First-principles data

crystal & symmetry & system & measured & functional & remark & volume [Å³/atom] \\
\hline
Y$_{2}$N & R$\bar{3}$m & - & - & mBEEF & - & 21.1 \\
RaCe$_{2}$S$_{3}$ & P$\bar{3}$m1 & - & - & r2SCAN+rVV10 & - & 27.3 \\
PuVO5 & C2/c & - & - & DFT (r2SCAN) & - & 15.9 \\
TiRh$_{2}$Al & Fm$\bar{3}$m & - & - & TM & - & 14.0 \\
AlAsSiSe & P3m1 & under uniaxial strain of +2% in the [11$\bar{2}$0] direction & - & r2SCAN+D3(BJ) & - & 24.1 \\
Li$_{2}$ScMgPbBi & R3m & - & - & hybrid DFT (HSE06) & - & 25.8 \\
SnF$_{4}$ (tin(IV) fluoride) & I$\bar{4}$3m & - & SnF4 (I4/mmm): volume 13.01 Å³/atom (diffraction) & HSE06+D3 & doubtful: two programs disagree under rVV10 & 13.8 \\
FeAsO & P2$_{1}$/c & - & - & DFT (r2SCAN) & - & 13.2 \\
Y$_{2}$C$_{3}$N$_{6}$ & C2/m & -1.2% biaxial strain parallel to (001) & - & LC-ωPBE & - & 12.4 \\
ordered RbCuTe$_{0.5}$Se$_{0.5}$ & Amm2 & - & - & DFT (r2SCAN) & - & 35.6 \\
SrY2Se2S2 & P2 & 2 + 2 superlattice & - & hybrid DFT (HSE06) & - & 28.7 \\
Cs2NiCo3F12 & C2/m & - & - & r2SCAN+U & - & 15.3 \\
Hg2TeS & Cm & - & - & r2SCAN+rVV10 & - & 29.9 \\
β-In2Se3 & R-3m & - & volume 27.85 Å³/atom (diffraction) & r2SCAN+rVV10 & - & 27.5 \\
MgCd$_{2}$Y$_{3}$Au$_{2}$Ag & Ama2 & - & - & DFT (r2SCAN) & - & 22.7 \\
NaLaHg2Ti4O12 & Imm2 & - & - & r2SCANh & - & 11.4 \\